[r2SCAN] K2O2 (space group Immm): volume = 18.9 Å³/atom; vs experiment: K2O2 (Cmce): volume = 19.10 Å³/atom (diffraction)